a-Al0.52Si0.34Mg0.14O1.6 was studied in r2SCAN+rVV10 (remark: a learned potential made the glass), where its density equals 2.831 g/cc, its Young's modulus E equals 111.033 GPa, its average cation CN equals 4.396, its bond length (mean) equals 1.787 Å and its formation energy E_f equals -3.091 eV atom⁻¹.

Pd3CuAg2O6 [P2/m] was studied in DFT (LDA), where its ΔEf equals -0.68 eV atom⁻¹.

Within DFT (r2SCAN), Cr8HfNb3 [P3m1] is found to have an average partial charge on hafnium by Bader partitioning of 1.33 e, an average partial charge on niobium by Bader partitioning of 0.74 e and an average partial charge on chromium by Bader partitioning of -0.44 e.

Within DFT (r2SCAN), wurtzite-derived N3PZn2 ((010)-plane biaxial strain: -1%) is found to have a softest optical mode frequency at q = 0 (negative if unstable) of 130.8 cm-1, a mean electronic dielectric constant ε∞ of 5.001 and a long-wavelength refractive index n∞ averaged over polarisation directions of 2.236.

CuRbSe3Zr [Cmcm] was studied in r2SCANh, where its computed Eg equals 1.05 eV. Experimentally, it has a band gap of 0.95 eV (diffuse reflectance).

LiRhS2 [R-3m] was studied in PET-OMat-S (machine-learned potential), where its incompressibility equals 71 GPa.

Within CHGNet 0.3.0 (machine-learned potential), BaPbLu4O8 [Amm2] (+3% biaxial strain in the (001) plane, other dimensions held) is found to have a strain-induced change in total energy of 17.62 meV per atom and a mean in-plane stress σ∥ (positive = tensile) of 6.415 GPa.

Within r2SCAN+U, FO3V2 [Imma] is found to have a nearest-neighbour V–O distance of 1.76 Å and a nearest-neighbour V–F distance of 2.02 Å.

Within r2SCAN+SOC, Cr2NiPd6 [Fmmm] is found to have a magnetocrystalline anisotropy K of 1.47 MJ/m³ and an E_MCA of 0.39 meV per magnetic atom.

vanadium(III) oxyfluoride [P21/c] was studied in r2SCAN+U, where its net spin moment equals 0.67 μ_B/atom.

Within r2SCAN+rVV10, a film of GeTe(111) (Fm-3m) on HfS2(0001) (P-3m1) is found to have a work of separation of 0.26 J m⁻², a minimum interfacial distance of 2.92 Å and an interface dipole potential of -0.54 eV.

Mo4PtTa5 [P4/mmm] was studied in DFT (r2SCAN), where its incompressibility equals 244 GPa.